Q: What does DFT (PBE) give for hR3-CaSi2?
A: The ab-plane ρ × λ is 41.81 10⁻¹⁶ Ω m² and the product of resistivity and electron mean free path along the c direction is 36.35 10⁻¹⁶ Ω m².

Task: estimate the DFT (r2SCAN) result for monoclinic La2Be2O5 [C2/c].
Answer: volumetric mass density 6.07 g/cc, E_hull (compound itself excluded from the hull) 10 meV per atom and crystal binding energy relative to isolated atoms 6.66 eV per atom
In experiments on La2Be2O5 (C2/c), the density is 6.061 g/cm³ (monoclinic, single crystal, X-ray density, X-ray diffraction).

Task: estimate the PET-MAD, anharmonic (SCPH), static frequency at 300 K, on a structure that the potential relaxed and DFT didn't result for rhombohedral CuScS2 [R-3m] (temperature: 300).
Answer: static SCPH frequency of the lowest zone-center optical mode at 300 K using an MLIP 72 cm^-1

Q: What does DFT (PBEsol) give for tetragonal InAl2N3 [I-4m2] (biaxial ε_∥ = -1.5%, (001) plane) (remark: without LO-TO splitting)?
A: The highest-frequency Γ mode without LO–TO splitting is 738 cm^-1.

Task: estimate the DFT (r2SCAN) result for orthorhombic Li2EuYbSb2 [Pmn21].
Answer: bulk elastic modulus 38 GPa

Task: estimate the DFT (PBE) result for rock-salt PbSe [Fm-3m] (at 6 GPa).
Answer: arithmetic mean of the Voigt and Reuss shear moduli 32.69 GPa, Young's modulus (Voigt–Reuss–Hill average) 85.13 GPa, c11 181.6 GPa, c12 16.80 GPa, c44 15.58 GPa and VRH Poisson's ratio 0.302
Experimentally, PbSe (Fm-3m) at ambient pressure has a shear modulus of 25.3 GPa (300 K, ultrasonic pulse-echo), a Young's modulus of 65.2 GPa (300 K, ultrasonic pulse-echo), a C11 of 123.7 GPa (300 K) and a Poisson's ratio of 0.29 (300 K, ultrasonic pulse-echo). Experimentally, PbSe (cubic, Fm-3m) at ambient pressure has a C44 of 15.53 GPa (single crystal, 298 K). Experimentally, PbSe (rock salt, Fm-3m) at ambient pressure has a C12 of 19.3 GPa (298 K).

Q: What does r2SCAN+rVV10 give for rhombohedral RbLaS2 [R-3m]?
A: The calculated direct gap E_g^dir is 3.13 eV.

Q: What does DFT-LDA give for trigonal NiCuGa [P3m1]?
A: The near-Fermi-level density of states (DOS, window half-width ≈ 0.2 eV) is 0.542 states/eV per atom and the average Fermi velocity is 4.917 10⁵ m/s.

Task: estimate the DFT (r2SCAN) result for rhombohedral PdSnF6 [R-3].
Answer: energy cost of F2 loss 4.70 eV per molecule and first-step weight loss due to F2 release 11.2 %

Q: What does r2SCAN+rVV10 give for orthorhombic (C2H8N)2(Br2)Br2 [Pmna]?
A: The calculated direct gap E_g^dir is 2.50 eV.

Q: What does r2SCAN+rVV10 give for triclinic NbSCl3 [P-1]?
A: The volumetric mass density is 3.04 g/cc and the crystal binding energy relative to isolated atoms is 4.18 eV per atom.

Task: estimate the SCAN result for LiI [P63/mmc].
Answer: calculated minimum vertical band gap 5.115 eV
In the lab, LiI (NaCl structure, Fm-3m) shows a band gap of 6.1 eV.

Q: What does DFT (PBE) give for LaRuSi [P4/nmm] (compare: unasked)?
A: The DFT-PBE atomic volume is 21.65 Å^3/atom and the PBE formation energy is -0.782 eV per atom.
As measured, LaRuSi (P4/nmm) has a volume of 20.92 Å³/atom (diffraction).

Q: What does r2SCAN+U give for triclinic K3NiO2(O2) [P-1]?
A: The volumetric mass density is 2.97 g/cc.

Task: estimate the DFT (r2SCAN) result for La2MgHfO6 [P21/c].
Answer: static dielectric constant 26.6

Q: What does DFT (r2SCAN) give for cubic LiZnSb [F-43m]?
A: The conduction-band density of states effective mass is 0.61 m0, the m*_e along the lightest axis is 0.14 m0, the electron effective mass in the heaviest direction is 0.14 m0, the energy separation to the next conduction band at the CBM is 1.98 eV, the hole density-of-states effective mass is 1.29 m0 and the hole effective mass in the lightest direction is 0.23 m0.

Q: What does PET-OMAD-S (machine-learned potential) give for orthorhombic SrSn [Cmcm] (remark: without LO-TO splitting)?
A: The highest-frequency Γ mode without LO–TO splitting is 151 cm^-1.

Q: What does rSCAN give for a neutral Be-site vacancy (V_Be) in rhombohedral CsBe2BO3F2 [R32] (36-site supercell)?
A: The total magnetization of the cell is 2 μB and the largest atomic spin magnetic moment is 0.357 μB.

Task: estimate the DFT (r2SCAN) result for Tl-2201 (Tl2Ba2CuO6) [I4/mmm].
Answer: largest local moment 0.45 μB, J_s 0.00 T, absolute DOS spin polarization at E_F 0.0 % and ferromagnetic stabilization energy relative to the lowest competing magnetic order -38 meV per magnetic atom

Q: What does DFT (r2SCAN) give for hexagonal CaHgGa [P-6m2]?
A: The width of the hyperbolic energy window is 0.00 eV, the C* (CIE L*C*h) is 20, the CIELAB lightness is 86, the color coordinate a* is -1, the CIE 1976 colour parameter b* is 20 and the minimum plasma energy over polarizations is 4.14 eV.

Task: estimate the DFT (r2SCAN) result for half-Heusler TaRuSb.
Answer: volume 19.4 Å^3/atom

Task: estimate the DFT (r2SCAN) result for monoclinic Cr2SeS2 [C2/c].
Answer: volume 18.0 Å^3/atom

Task: estimate the PET-OMat-S (machine-learned potential) result for monoclinic CoGe (biaxial ε_∥ = -2.4%, (001) plane).
Answer: strain energy E_s 13.92 meV per atom and mean in-plane normal stress in the tension-positive convention -7.121 GPa

Q: What does HSE06+D3 give for trigonal Ge2SbSeBr2 [P-3m1]?
A: The calculated E_g is 0.38 eV.